With GGA-PBEsol, we obtain for AgCuSn [F-43m] (on the lattice of AgCuAl) a ρ(300 K) of 3.8 μΩ-cm.
With r²SCAN, we obtain for LaNiGe3 [I4mm] a ρ(300 K) of 14.8 μΩ-cm.
With r²SCAN, we obtain for Ti4C3N [Pm-3m] a ρ(300 K) of 15.2 μΩ-cm.
Calculations on RuIr [P-3m1] with GGA-PBEsol yield a ρ(300 K) of 8.1 μΩ-cm.
With GGA-PBEsol, we obtain for tungsten monophosphide (WP) [P6_3/mmc] a ρ(300 K) of 17.0 μΩ-cm. In experiments on WP (orthorhombic MnP-type (B31), Pnma), the resistivity is 40 μΩ cm (single crystal, 295 K, four-probe resistivity).
With GGA-PBEsol, we obtain for Mo [Im-3m] (+1.5% shear strain between [110] and [001]) a ρ(300 K) of 5.3 μΩ-cm. Experiment gives unstrained Mo (Im-3m) a resistivity of 5 μΩ cm.
Calculations on rocksalt hafnium(III) nitride with r²SCAN yield a ρ(300 K) of 15.8 μΩ-cm. When it is measured, the resistivity is 33 μΩ cm (295 K, handbook value).
Calculations on WMoN [R3m] with GGA-PBEsol yield a ρ(300 K) of 31.8 μΩ-cm.
With GGA-PBEsol, we obtain for NbVN2 [P-6m2] a ρ(300 K) of 19.6 μΩ-cm.
With r²SCAN, we obtain for Zr2Sn [P6_3/mmc] a ρ(300 K) of 52.0 μΩ-cm.
Calculations on lutetium monosulfide (LuS) [Fm-3m] (on the lattice of ScS) with GGA-PBEsol yield a ρ(300 K) of 12.6 μΩ-cm.
With r²SCAN, we obtain for NbIr3 [Pm-3m] a ρ(300 K) of 7.8 μΩ-cm.